orthorhombic osmium diboride, (010) plane strained biaxially by -1.2% by PBEsol → room-temperature resistivity 26.0 μΩ-cm [observed: unstrained OsB2 (orthorhombic, Pmmn): resistivity 36 μΩ cm (ceramic, 300 K, four-probe ac resistivity)]
HgPdF6 (No. 166) by LDA → ρ 7.60 g/cm³
xenotime-type lutetium orthophosphate, external pressure of 12 GPa by PET-OMAD-S (machine-learned potential) (remark: without LO-TO splitting) → highest-frequency Γ mode without LO–TO splitting 1087 1/cm [observed: LuPO4 (I41/amd) at ambient pressure: highest zone-centre phonon 1069 cm⁻¹ (single crystal, polarized micro-Raman at room temperature)]
CaCd(SeCN)4 (No. 2), gap: HSE06, wavelength: 589, thickness: 500 by r²SCAN with independent particles and HSE06's gap → high-frequency dielectric constant ε_∞ in the independent-particle approximation 3.73
Zn2STe (P3m1), at 0.5 GPa by PBEsol → dilatation ΔV/V -0.820 %
copper, (111) film, thickness of about 10 Å, with substitution of the outermost Cu by Sb by PBE → vacuum work function 3.50 eV
AuInI4 (No. 12) by PBE+D3(BJ) (remark: doubtful: the gap is so narrow that the bands may be crossed or inverted) → computed bandgap 0.14 eV
LiBa3N (No. 194) by r²SCAN → ρ 3.51 g/cm³, decomposition energy ΔE_d (compound minus competing phases) -13 meV per atom, atomisation energy per atom 2.87 eV per atom, N(E_F) 0.71 per eV per atom
SrCa3Pt (Cmmm) by r²SCAN, for the best-conducting or the mean polarisation (remark: above a zero of ε1 at 4.60 eV that is too damped to count) → lowest plasmon energy (best-conducting or mean polarization) 8.67 eV
CaSn (No. 63) by PBEsol (remark: doubtful) → mean magnitude of the group velocity on the Fermi surface 3.812 10⁵ m/s
Ta2HSe4 (R3m) by PBE → enthalpy of formation -0.78 eV per atom
BaPtAs (No. 194) by r²SCAN → line resistivity at 8 nm linewidth and 300 K (square cross-section, r2SCAN) 60.7 μΩ-cm
LiIrIn2 (No. 225) by PET-OMAD-S (machine-learned potential) → polycrystalline longitudinal elastic wave velocity v_l 3.883 km/s, v_t (polycrystal) 1.887 km/s, Debye temperature derived from elastic moduli 246.8 K
ordered AlAs0.5P0.5 (No. 115), superlattice, 3/3 stacking by HSE06@PBE → computed bandgap 2.04 eV
BaIrSi3 (I4mm) by PBE → ρ 7.04 g/cm³, decomposition energy ΔE_d (compound minus competing phases) 18 meV per atom, atomisation energy per atom 5.12 eV per atom, N(E_F) 0.36 per eV per atom
body-centered cubic vanadium, external pressure of 16 GPa by LDA → V/N 11.8 A^3/atom [observed: V (Im-3m) at ambient pressure: volume 13.94 Å³/atom (diffraction)]